Computed values

formula	symmetry	case	lab value	theory	K0 [GPa]
tetragonal Ru₃V₂	I4/mmm	-	-	DFT (PBEsol)	267
tetragonal ordered ZnTe₀.₅S₀.₅	I4̄2d	-	-	DFT (r2SCAN)	62
monoclinic ScLaNa₂SeS₃	Pm	-	-	MACE-MPA-0 (machine-learned potential)	40
tetragonal WAlO₄	I4₁md	-	-	DFT (r2SCAN)	244
CaSnTeO6	P-31c	-	-	DFT (r2SCAN)	107
monoclinic WVSr₂O₆	C2/m	-	-	r2SCAN+U	173
orthorhombic ZnSr₂S₃	Pnma	-	-	DFT (r2SCAN)	52
BaPt4B	P6/mmm	-	-	DFT (r2SCAN)	162
tetragonal silicon dioxide	I4̄2d	-	SiO2 (rutile-type (stishovite), P42/mnm): bulk modulus = 302 GPa (ultrasonic interferometry)	DFT (r2SCAN)	26
monoclinic Ta₂AgTe₄	Pm	-	-	DFT (r2SCAN)	54
orthorhombic Cu₃MgSr₃	Cmcm	-	-	DFT (r2SCAN)	32
Sr2Rh4Sn3Ge	P-4m2	-	-	DFT (r2SCAN)	102
tetragonal Ir₄FeCa₂Si₃	P4̄m2	-	-	DFT (r2SCAN)	164
Ta2NbW2Mo4	C2/m	-	-	DFT (r2SCAN)	257
tetragonal Pt₃LaB	P4mm	-	-	DFT (PBEsol)	186
triclinic Tb₂CuS₂O₁₄Te₂	P1̄	-	-	DFT (r2SCAN)	59
tetragonal AlScLa₂O	P4/mmm	-	-	DFT (r2SCAN)	73
orthorhombic AlGa₅Co₆	Cmmm	-	-	DFT (r2SCAN)	184
CuPtS4	C2/c	-	-	r2SCAN+rVV10	30
hexagonal Sc₄GaC₂Bi	P6̄m2	-	-	DFT (r2SCAN)	97
triclinic Zr₂Hf₄Mg₃	P1̄	-	-	DFT (r2SCAN)	78
monoclinic Sn₂Ga₂In₅	C2/m	-	-	DFT (r2SCAN)	38
triclinic W₂RuSe₄	P1̄	-	-	DFT (r2SCAN)	50
monoclinic W₂SnO₈	P2/c	-	-	DFT (r2SCAN)	118
rhombohedral GaHgSbTe	R3m	-	-	DFT (r2SCAN)	45
tetragonal PdFe₂Ti₃	P4/mmm	-	-	DFT (PBEsol)	193
tetragonal SnRaLiNaS₄	I4̄	-	-	PET-MAD-S 1.6 (machine-learned potential)	34
tetragonal Rh₂SrAs₂	I4/mmm	-	-	DFT (r2SCAN)	85
hexagonal PdCuCo₁₀	P6̄m2	1 + 1 superlattice	-	EAM (force field)	174
HoCu4Cd	F-43m	-	-	DFT (r2SCAN)	117
monoclinic Zn₃Ag₂La₂	C2/m	-	-	DFT (r2SCAN)	62
trigonal AlCuCoHf	P3̄m1	-	-	DFT (r2SCAN)	141